Computed values

- ZrIrSn [P-62c]: r2SCAN meta-GGA density 11.59 g/cm³, energy above competing phases -159 meV/atom, cohesive energy 6.19 eV/atom, states at Fermi level 0.42 per eV per atom
- Sr2Cu2Br [P-6m2]: DFT (PBEsol) resistivity at 300 K of a square wire 8 nm wide 21.1 μΩ cm
- β-Li3N [P63/mmc]: r2SCAN meta-GGA volume 8.4 Å³ per atom; vs measured: Li3N (P6/mmm): volume 11.36 Å³/atom (diffraction)
- BeLi4O3 [C2221, orthorhombic]: r2SCAN meta-GGA density 2.29 g/cm³, energy above competing phases 146 meV/atom, cohesive energy 4.41 eV/atom
- CoNiF4 [I41md, tetragonal]: r2SCAN+U formation energy -2.34 eV per atom
- Ti5Sn3S [P63/mcm]: phonons alone in r2SCAN, at 300 K mean free path of electrons at 300 K 3.7 nm
- lithium zinc phosphide [F-43m, cubic]: r2SCAN meta-GGA static dielectric constant 14.2; vs measured: static permittivity 9.6 (zincblende)
- Li5NCl2 [P-6m2, hexagonal]: r2SCAN meta-GGA theoretical band gap 2.41 eV
- Mg4K4Sb3P [I4mm, tetragonal]: DFT (PBEsol) formation energy -0.59 eV per atom
- GaInN2 [R-3m, rhombohedral], -3% (0001) biaxial strain: PET-OMat-S (machine-learned potential) energy relative to the unstrained cell 27.96 meV/atom, mean in-plane stress, positive in tension -14.11 GPa
- stannic selenide [Pmc21, orthorhombic], temperature: 300, bands: hse06, carriers: electrons, doping: 19: r2SCAN's bands fitted to HSE06's (with spin-orbit coupling) band gap of the bands used, in HSE06 with spin-orbit coupling 1.37 eV
- Sr2Mn2O5 [Pbam], spins alternating (100) planes: r2SCAN meta-GGA largest spin moment on one atom 3.441 μB; vs measured: Sr2Mn2O5 (Pbam): ordered moment 3.44 μB (for Mn, 20 K, neutron powder diffraction)